Calculations on C17H10F5FeNO (space group #4) with r2SCAN+rVV10 yield a nearest neighbours (Fe–C) of 2.00 Å. With r2SCAN, we obtain for NaPd3Pb5 (space group #191) a volume of 26 Å³ per atom. With r2SCAN, we obtain for Cu2Au12Zn5 (space group #12) a computed band gap with spin-orbit coupling of 0.00 eV. Calculations on LiNiCo2F8 (space group #65) with r2SCAN+U yield a colour CIELAB (L*) of 28, a colour CIELAB (a*) of 2, a colour CIELAB (b*) of -4 and a colour CIELAB (C*) of 4. Calculations on AgInTe2 (space group #115) with r2SCAN yield an energy of formation of -0.4 eV per atom. Measurements on AgInTe2 (I-42d) find a formation enthalpy of -123 kJ/mol. Calculations on Y4GeS3 (space group I4/mmm) with phonons alone in r2SCAN, at 300 K yield a mean free path of electrons at 300 K in r2SCAN, with any correction for spin-orbit coupling of 8.8 nm and a phonon-limited resistivity at 300 K in r2SCAN, with any correction for spin-orbit coupling of 20.81 μΩ cm. Calculations on Sc2Rh4ZnGa (space group #123) with PBEsol yield a density of states within about 0.4 eV of the Fermi level of 0.326 states/eV per atom. Calculations on LaScSn (space group #139) with r2SCAN yield an energy of formation of -0.8 eV per atom. With r2SCAN, we obtain for CaAu2Ge2 (space group I4/mmm) a plasma frequency of 6.33 eV, a rms Fermi velocity of 8.33 ×10⁵ m/s, a resistivity times mean free path of 10.7 ×10⁻¹⁶ Ω m², a lowest plasma frequency of 4.78 eV, a highest plasma frequency of 6.98 eV and a resistivity times mean free path along best axis of 9.15 ×10⁻¹⁶ Ω m². With LDA, we obtain for β-TeO3 ((10-10) biaxial strain, ε = -0.8%) a volume of 11 Å³ per atom. Experiment gives unstrained TeO3 (R-3c) a volume of 11.35 Å³/atom (diffraction). Calculations on silver(111) bonded to rock salt-structured tantalum nitride (001) with r2SCAN+rVV10 yield a contact angle of 57.9 degrees and a spacing of 2.64 Å. Calculations on AlGe (space group Cm) with HSE06 yield a volume of 21 Å³ per atom. Calculations on UNp4S10 (space group #87) with r2SCAN yield an energy above hull of 21 meV/atom, a cohesive energy of 5.35 eV/atom, a density of 7.30 g/cm³ and a formation energy with spin-orbit coupling of -1.830 eV/atom. With r2SCAN, we obtain for NaAlPH(0001) (space group #156) a surface energy of 0.5 J/m². With HSE06 + SOC, we obtain for electrons in wolframite-type MgWO4 a Seebeck coefficient at 900 K (doping 1e+18 per cm³) of -796 μV/K, a Seebeck coefficient at 900 K (doping 1e+19 per cm³) of -598 μV/K, a Seebeck coefficient at 900 K (doping 1e+20 per cm³) of -401 μV/K and a Seebeck coefficient at 900 K (doping 1e+21 per cm³) of -212 μV/K. With PET-OMat-S (machine-learned potential), we obtain for α-CdP2 ((001) biaxial strain, ε = +1.2%) a lowest optical phonon at the zone centre (negative if imaginary) of 56.77 cm⁻¹. Calculations on Hf2PdCu3 (space group P4mm) with r2SCAN (remark: metallic, and in good metals electrons carry most of the heat) yield an electronic thermal conductivity by Wiedemann Franz at 300 K of 25 W/(m K), a bulk over shear modulus of 2.69, a longitudinal sound speed of 4.45 km/s, a transverse sound speed of 2.22 km/s, a mean sound speed of 2.49 km/s, a Debye temperature of 298 K and a minimum lattice thermal conductivity of 0.80 W/(m K). With BEEF-vdW, with its ensemble's spread, we obtain for double perovskite Ca3WO6 an energy of formation of -2.9 eV per atom. Experiment gives it a formation enthalpy of -2933 kJ/mol (298 K). Calculations on NH4YbCl3 (space group #146) with r2SCAN yield an energy above hull of 24 meV/atom, a cohesive energy of 3.53 eV/atom, a density of 3.19 g/cm³ and a formation energy with spin-orbit coupling of -1.292 eV/atom. Calculations on a-HfZrAlSiON (13.5 at.% Hf, 11.2 at.% Zr, 7.7 at.% Al, 6.2 at.% Si, 36.8 at.% O and 24.5 at.% N) with r2SCAN with HSE06's shift (remark: a learned potential made the glass) yield a computed Tauc gap of 3.46 eV and a refractive index at 633 nm of 2.259. With r2SCAN+rVV10, we obtain for Pt3Sn(111) bonded to diamond-structured carbon(111) (remark: this method failed its lab check) a work of separation of 1.44 J/m², a work of adhesion (at most twice the metal's surface energy) of 1.44 J/m² and a contact angle of 99 degrees. With HISS, we obtain for CoCu2Al4 (space group #12) a volume of 13 Å³ per atom. Calculations on BaCaCo2F8(110) (space group #2) (outermost layer 2 F, subsurface F, from the bulk band edges) with HSE06 yield a surface ionization energy of 7.2 eV. Calculations on Mg2AgAu3Hg10 (space group #8) with OFR2 yield a density of states within about 0.4 eV of the Fermi level of 0.314 states/eV per atom. With r2SCAN, we obtain for Ag2Ga3Al6 (space group R-3m) a density of 5.38 g/cm³. Calculations on Na4PbSi2Te6 (space group C2) with r2SCAN+rVV10 yield an electron mass (along b) of 0.37 m_e, an electron mass (at 10° from a) of 0.40 m_e and an electron mass (at 10° from the normal to the ab plane) of 0.90 m_e. Calculations on Ga2Te5 (space group #12) with r2SCAN+rVV10 yield an energy above hull of 7 meV/atom, a cohesive energy of 2.94 eV/atom, a density of 5.76 g/cm³ and a formation energy with spin-orbit coupling of -0.274 eV/atom. When Ga2Te5 (tetragonal, I4/m) is measured, the density is 5.85 g/cm³ (single crystal, directly measured density). Calculations on Sr3Ni2Cu4P6 (space group Immm) with r2SCAN yield a states at the Fermi level of 0.37 per eV per atom. Calculations on a monoclinic Ni3Sn4(001)/cubic barium zirconate (100) stack, coincidence cell 2 with r2SCAN+rVV10 yield a shortest distance across of 2.01 Å and an interface dipole of 1.42 eV. With HSE06 + SOC, we obtain for electrons in MgIn2S4 (space group #227) a highest power factor over relaxation time (300 K) of 8.1 ×10¹⁰ W/(m K² s), a highest power factor over relaxation time (600 K) of 24 ×10¹⁰ W/(m K² s) and a highest power factor over relaxation time (900 K) of 45 ×10¹⁰ W/(m K² s). Calculations on SrRuO3 (space group P63mc) with r2SCAN yield an energy above hull of 95 meV/atom, a cohesive energy of 5.28 eV/atom and a density of 5.74 g/cm³. In the lab, SrRuO3 (orthorhombic perovskite, Pnma) shows a density of 6518 kg/m³. Calculations on Y3RuSe (space group #11) with r2SCAN+rVV10 yield a nearest neighbours (Y–Ru) of 2.82 Å and a nearest neighbours (Y–Se) of 2.87 Å.